First-principles data

Al<sub>2.5</sub>Bi<sub>1.5</sub>C<sub>3</sub> (R-3m, no. 166), configurationally random alloy; r2SCAN (remark: The cell didn't keep the structure that is given, since its atoms moved up to 2.0 Å from their sites and it was strained by 6%, so its values are those of a distorted form); V/N 15.9 Å^3/atom
gamma-TeO2 (P212121), +1% uniaxial strain along [001]; HSE06; V/N 16.4 Å^3/atom [experiment: unstrained TeO2 (P212121): volume = 15.23 Å³/atom (diffraction)]
MgCu2SnS4 (I-42m); WC; V/N 20.7 Å^3/atom
ordered Ga<sub>0.75</sub>Al<sub>0.25</sub>P<sub>0.5</sub>As<sub>0.5</sub> (P3m1, no. 156), +0.8% uniaxial strain along [1-100]; r2SCAN; V/N 21.6 Å^3/atom
TiNb<sub>3</sub> (Immm, no. 71); r2SCAN; V/N 17.8 Å^3/atom
Pd<sub>4</sub>CuIn (C2/m, no. 12); r2SCAN; V/N 15.2 Å^3/atom
AgAuC<sub>4</sub>S<sub>4</sub>O<sub>12</sub>F<sub>12</sub> (C2/c, no. 15); r²SCAN+rVV10; V/N 12.9 Å^3/atom
SnP (I4mm); OFR2; V/N 22.0 Å^3/atom
YAgCu (I4mm, no. 107); r²SCAN+SOC; V/N 19.4 Å^3/atom
Mg<sub>3</sub>PdAg (Cmcm, no. 63); r2SCAN; V/N 17.9 Å^3/atom
Mn3Co4Si (I4/mmm); r2SCAN; V/N 11.2 Å^3/atom
Ba<sub>2</sub>AgPuS<sub>5</sub> (Cmc2<sub>1</sub>, no. 36); r²SCAN+rVV10; V/N 25.9 Å^3/atom
UICl<sub>2</sub> (Cmcm, no. 63); r²SCAN+rVV10; V/N 28.0 Å^3/atom
NbNiGe (Pnma, no. 62); r2SCAN; V/N 14.1 Å^3/atom
Sc<sub>12</sub>Co<sub>6</sub>Si (Im-3, no. 204); r2SCAN; V/N 18.5 Å^3/atom
CaCd<sub>2</sub>Sb<sub>2</sub> (P-3m1, no. 164); PBEsol; V/N 27.9 Å^3/atom [experiment: volume = 28.44 Å³/atom (diffraction)]
Zn<sub>3</sub>InAlSe<sub>6</sub> (R3, no. 146); PET-OMat-S (machine-learned potential); V/N 25.6 Å^3/atom
La<sub>2</sub>YBiTe<sub>2</sub> (Imm2, no. 44), -1.2% uniaxial strain along [001]; HSE12; V/N 32.8 Å^3/atom
YMg<sub>4</sub>Zn<sub>2</sub> (Cmmm, no. 65); r2SCAN; V/N 21.2 Å^3/atom
LaSeF (P-6m2, no. 187); PET-OMAD-S (machine-learned potential); V/N 20.9 Å^3/atom
WMo<sub>2</sub>TiSe<sub>8</sub> (P3m1, no. 156); vdW-DF2; V/N 23.8 Å^3/atom
CsNaFeO<sub>3</sub> (Cmcm, no. 63); r²SCAN+U; V/N 15.3 Å^3/atom
Tl<sub>4</sub>HClBr<sub>2</sub> (P2/m, no. 10); PET-OMAD-S (machine-learned potential); V/N 29.9 Å^3/atom
Pt2Mo-type MoNi<sub>2</sub> (Immm, no. 71); PET-MAD-S 1.6 (machine-learned potential); V/N 12.0 Å^3/atom
HfTa3Cr4 (P4/mmm); r2SCAN; V/N 15.0 Å^3/atom
Rb<sub>2</sub>MgO<sub>2</sub> (Ibam, no. 72); r2SCAN; V/N 18.9 Å^3/atom
CH<sub>7</sub>P<sub>7</sub>O<sub>4</sub> (Pc, no. 7), +1% biaxial strain in the (100) plane; HSE06+D3; V/N 15.0 Å^3/atom
AgAlSeTe (I212121); PET-OMat-S (machine-learned potential); V/N 28.3 Å^3/atom
CaMn<sub>3</sub>Tc<sub>4</sub>O<sub>12</sub> (Im-3, no. 204); r²SCAN+U; V/N 11.1 Å^3/atom
Ti<sub>2</sub>CuAl<sub>3</sub> (Cmmm, no. 65); HISS; V/N 15.0 Å^3/atom
Sr<sub>3</sub>Ag<sub>4</sub>Zn<sub>4</sub> (Immm, no. 71); r2SCAN; V/N 24.0 Å^3/atom
CrRh<sub>6</sub>Pt (P4/mmm, no. 123); MS-PBEl; V/N 13.7 Å^3/atom